[DFT-r2SCAN] PtSiSb [P2_1/c], at 300 K: cubic forces at classical thermal displacements percent of harmonic = 14, four phonon percent of heat carrying phonons scattering = 4, tunnelling percent of conductivity = 0.00
[DFT-PBEsol] MgPdGa [I4mm]: density of states within about 0.2 eV of the Fermi level = 0.281 states/eV per atom, mean Fermi velocity = 8.613 10⁵ m/s, shear modulus (Hill average) = 41.34 GPa, Young's modulus (Hill average) = 108.0 GPa, elastic constant C11 = 131.7 GPa, elastic constant C12 = 104.1 GPa
[DFT-r2SCAN] KAgZnS2 [P2/c], on the lattice of KAgCdS2: lowest optical phonon at the zone centre (negative if imaginary) = 23.49 cm⁻¹, mean electronic relative permittivity = 4.258, long-wavelength refractive index (mean over directions) = 2.063
[r2SCAN+D3(BJ)] C4H12I6O4Ta2 [P-1] (remark: doubtful): mean electron effective mass = 6.06 electron masses
[DFT-HSE06] 2H-MoTe2 [P6_3/mmc], -1.5% uniaxial strain along [0001], other dimensions held: computed smallest direct gap = 1.399 eV [measured: MoTe2 (P63/mmc): smallest direct gap 1.06 eV (roughly, as the A exciton's energy, at an unstated temperature, by spectroscopic ellipsometry, on exfoliated multilayer flakes)]
[r2SCAN+U] KFe(SO4)2·H2O [P2_1/m]: distance to the next valence band of its spin = 0.00 eV
[DFT-r2SCAN] Tl2Cr3O12 [Pbcn]: computed least direct gap = 2.15 eV, computed band gap with spin-orbit coupling = 2.15 eV
[r2SCAN+U] Cr2WF8 [P-1]: vibrational free energy (50 K) = 50 meV/atom, vibrational free energy (100 K) = 48 meV/atom, vibrational free energy (200 K) = 35 meV/atom, vibrational free energy (298 K) = 13 meV/atom, vibrational free energy (600 K) = -94 meV/atom, vibrational free energy (1000 K) = -292 meV/atom
[DFT-PBEsol] NiRhPdGa [F-43m], +2% biaxial strain in the (001) plane: computed band gap = 0.00 eV
[DFT-HSE06] Mg2Cd2HgS5 [Cm]: computed smallest direct gap = 2.321 eV, hole mass (harmonic mean over directions) = 0.537 m_e
[r2SCAN+rVV10] InTe2Se [P2_1/m]: permittivity at 633 nm (ε1) = -8.7, permittivity at 633 nm (ε2) = 19
[DFT-r2SCAN] Sr16Cu8O23 [P-1]: elastic constant (C45) = 2.2 GPa, elastic constant (C46) = -5.5 GPa, elastic constant (C56) = 9.2 GPa
[DFT-r2SCAN] Cd2(SO4)(OH)2 [C2/c]: electrons per atom (filled shells, Cd 4d) = 9.9, band centre from the valence band top (filled shells, Cd 4d) = -5.93 eV, electrons per atom (filled shells, H 1s) = 0.3, band centre from the valence band top (filled shells, H 1s) = -5.51 eV, electrons per atom (filled shells, S 3p) = 1.2, band centre from the valence band top (filled shells, S 3p) = -6.24 eV
[DFT-r2SCAN] Sr2Cu4Zn5 [C2/m]: states at the Fermi level = 0.40 per eV per atom
[DFT (LDA)] AlSb [Cmcm]: computed band gap = 0.00 eV [measured: AlSb (F-43m): band gap 1.6 eV]
[DFT-r2SCAN] BaRu2O6 [P-31m], at 600 K: lattice thermal conductivity = 3.1 W/(m K), isotopically pure lattice thermal conductivity = 3.1 W/(m K), lattice thermal conductivity in 100 nm grains = 2.8 W/(m K), lattice thermal diffusivity = 1.2 mm²/s, isochoric heat capacity = 2.58 MJ/(m³ K), heat capacity weighted anharmonic linewidth percent of frequency = 3.0